First-principles data

## Ag2HgSnSTe3 (Cm), -0.8% biaxial strain in the (010) plane
DFT (r2SCAN) results
lattice constant a: 8.750 Å
lattice constant b: 9.068 Å
lattice constant c: 7.616 Å
density: 6.345 g/cm³
mean distance to the nearest neighbour: 2.622 Å
shortest distance from S to its first shell of neighbours: 2.441 Å

## TaCoTe2 (P2_1/c), at 6 GPa
rev-vdW-DF2 results
lattice constant a: 7.837 Å
lattice constant b: 6.106 Å
lattice constant c: 7.612 Å
density: 10.16 g/cm³
mean distance to the nearest neighbour: 2.518 Å
experimental value: TaCoTe2 (P21/c): a = 8.152, b = 6.265, c = 7.795 Å (298 K, powder X-ray diffraction, on the paper's own axes)

## tetragonal scheelite BiVO4 (I41/a)
revPBE results
lattice constant a: 5.198 Å
lattice constant c: 11.898 Å
experimental value: a = 5.147, c = 11.722 Å (tetragonal scheelite type)

## HgGe2O5 (P-1)
DFT (r2SCAN) results
lattice constant a: 5.466 Å
lattice constant b: 5.556 Å
lattice constant c: 7.077 Å
density: 7.497 g/cm³
mean distance to the nearest neighbour: 1.845 Å

## PtIn2GeO6 (R3), +3.6% uniaxial strain along [0001]
DFT (r2SCAN) results
lattice constant a: 5.321 Å
lattice constant c: 14.73 Å
density: 8.187 g/cm³
mean distance to the nearest neighbour: 2.007 Å
shortest distance from Ge to its first shell of neighbours: 1.908 Å
longest distance from Ge to its first shell of neighbours: 1.989 Å

## Pt3Pd2Cu (P-3m1), at 3 GPa
DFT (r2SCAN) results
lattice constant a: 2.732 Å
lattice constant c: 13.42 Å
density: 16.50 g/cm³
mean distance to the nearest neighbour: 2.675 Å
shortest distance from Pd to its first shell of neighbours: 2.732 Å
longest distance from Pd to its first shell of neighbours: 2.805 Å

## Pd6SbTe2 (I4mm), at 10 GPa
DFT (r2SCAN) results
lattice constant a: 3.994 Å
lattice constant c: 20.01 Å
density: 10.57 g/cm³
mean distance to the nearest neighbour: 2.655 Å
shortest distance from Pd to its first shell of neighbours: 2.510 Å
longest distance from Pd to its first shell of neighbours: 2.827 Å

## ordered GaP0.5As0.5 (Pm), Sn replacing P (SnP) (site 1 of 4), 1 in 8
DFT (r2SCAN) results
lattice constant a: 6.814 Å
lattice constant b: 3.965 Å
lattice constant c: 13.21 Å
mean distance from the doped site to its 4 nearest neighbours: 2.558 Å
change in volume per atom: 2.369 %

## brownmillerite Sr2In2O5 (Ima2), -1.2% biaxial strain in the (100) plane
DFT (r2SCAN) results
lattice constant a: 16.06 Å
lattice constant b: 5.994 Å
lattice constant c: 5.767 Å
density: 5.801 g/cm³
mean distance to the nearest neighbour: 2.156 Å
shortest distance from In to its first shell of neighbours: 2.026 Å
experimental value: Sr2In2O5 (Ima2): a = 15.84, b = 6.049, c = 5.81 Å (diffraction, on the paper's own axes)

## rock salt silver fluoride (Fm-3m)
vdW-DF3-opt2 results
lattice constant a: 4.936 Å
experimental value: a = 4.92 Å (cF8)

## defect pyrochlore potassium niobate, Cs replacing K (CsK), 1 in 8
hybrid DFT (HSE06) results
lattice constant a: 10.59 Å
mean distance from the doped site to its 6 nearest neighbours: 2.805 Å
change in volume per atom: 0.994 %

## ScHfCoNi (F-43m)
DFT (r2SCAN) results
lattice constant a: 6.266 Å
density: 9.206 g/cm³
mean distance to the nearest neighbour: 2.713 Å
shortest distance from Sc to its first shell of neighbours: 2.713 Å
longest distance from Sc to its first shell of neighbours: 2.713 Å

## Heusler FeCo2Ge, Ni replacing Fe (NiFe), 12.5% Ni
DFT (r2SCAN) results
lattice constant a: 5.696 Å
mean distance from the doped site to its 8 nearest neighbours: 2.463 Å
change in volume per atom: -0.383 %

## CaScZn4 (F-43m), Lu replacing Sc (LuSc), 1 in 4
DFT (r2SCAN) results
lattice constant a: 7.564 Å
mean distance from the doped site to its 16 nearest neighbours: 3.184 Å
change in volume per atom: 0.925 %

## TiCr5 (C2/m)
DFT (r2SCAN) results
lattice constant a: 8.681 Å
lattice constant b: 4.064 Å
lattice constant c: 4.985 Å
density: 7.093 g/cm³
mean distance to the nearest neighbour: 2.465 Å
β of the conventional cell: 125.0 °

## CuGaTeS (Cc)
hybrid DFT (HSE06) results
lattice constant a: 8.070 Å
lattice constant b: 8.073 Å
lattice constant c: 6.845 Å
density: 5.317 g/cm³
mean distance to the nearest neighbour: 2.391 Å
β of the conventional cell: 124.9 °